Calculated properties

We ran r²SCAN+U+rVV10 on monoclinic V(AsO4)F [P2/c] and found that its average volume per atom is 11.2 Å3/atom.
We ran HSE06 on monoclinic Mo4WAl [C2/m] (+1% biaxial strain in the (001) plane) and found that its average volume per atom is 15.5 Å3/atom.
We ran HSE06 on Cs3KAu2Sb2 [Pm] and found that its calculated energy gap is 1.51 eV.
We ran r2SCAN on LaMg2NbN4 [Pmn21] (remark: signs depend on the cell's orientation) and found that its piezoelectric constant d15 is 1.1 pC/N, its piezoelectric constant d24 is 13.6 pC/N, its piezoelectric constant d31 is 7.5 pC/N, its piezoelectric constant d32 is 5.6 pC/N and its piezoelectric constant d33 is -14.3 pC/N.
We ran r²SCAN+rVV10 on a (102)-oriented tetragonal CdIn surface [P4/nmm] and found that its surface energy is 0.57 J m⁻².
When the Si vacancy in monoclinic Ge2SiAs3 [C2/m] is calculated with r²SCAN+rVV10 with HSE06 band edges (remark: further charges may be stable), the zero-phonon line (ZPL) for hole capture at q = -1 is 0.56 eV, the reorganisation energy λ for hole capture by a centre of charge -1 is 0.19 eV, the mean energy of the phonons coupled to hole capture by a centre of charge -1 is 20 meV, the Huang–Rhys factor (lower bound) for hole capture in the -1 charge state is 9.8, the classical energy barrier for hole capture by multiphonon emission at charge -1 is 0.17 eV and the peak photon energy emitted if hole capture by the -1 charge state is radiative is 0.37 eV.
We ran r²SCAN+rVV10 on orthorhombic TaSe3 [Pmmn] (remark: elastically unstable) and found that its mass density is 7.63 g/cm³.
When rhombohedral CsRb3K4Br8 [R-3m] is calculated with r²SCAN+rVV10 shifted to the HSE06 gap, the n(0) is 1.61, the optical permittivity ε_opt is 2.59, the real refractive index (589 nm) is 1.63, the birefringence in the long-wavelength limit is 0.002, the refractive-index anisotropy at 589 nm is 0.002 and the reciprocal dispersive power is 38.
We ran r2SCAN on orthorhombic Sr3Pd3Al2 [Pnma] and found that its N(EF) is 0.38 per eV per atom.
When Nb2SeS2 [P21/c] is calculated with r²SCAN+rVV10, the calculated energy gap is 0.00 eV.
We ran r2SCAN on hexagonal LiCaSn [P-6m2] and found that its formation energy is -0.64 eV atom⁻¹.
We ran r2SCAN on a (021)-oriented triclinic Ba7Sr6Hg(O2)14 surface [P-1] (remark: may be polar) and found that its surface energy is 0.49 J m⁻².
When monoclinic VNi2Ir8 [C2/m] is calculated with r2SCAN, the bare intraband plasma frequency ħω_p is 4.08 eV, the lowest of the three principal unscreened plasma energies is 3.92 eV, the plasmonic quality factor −ε1/ε2 at 633 nm is 0.53, the solar absorptivity of the opaque material is 24 %, the luminous transmittance of a 10 nm thick film is 9 % and the width of the hyperbolic frequency range is 0.00 eV.
We ran r2SCAN on tetragonal IrPtAl2 [P4/mmm] and found that its min. optical phonon freq. at Γ (imag. as negative) is 69.50 cm^-1.
When orthorhombic HgSO4 [Pmn2_1] is calculated with LAK, the lattice parameter a is 6.718 Å, the lattice constant b is 4.815 Å and the unit-cell parameter c is 4.864 Å. Measurements on it find a = 6.572, b = 4.778, c = 4.812 Å (diffraction, on the paper's own axes).
When Sr2CuO2Cl2 [I4/mmm] is calculated with r2SCAN, the n-type DOS effective mass is 2.5 m₀, the Nc at 300 K is 1e+20 per cm³, the splitting between the lowest CB and the next like-spin CB is 4.02 eV, the hole effective mass mh* is 0.58 m₀, the density of states effective mass of holes is 2.4 m₀ and the NV (300 K) is 9.5e+19 per cm³.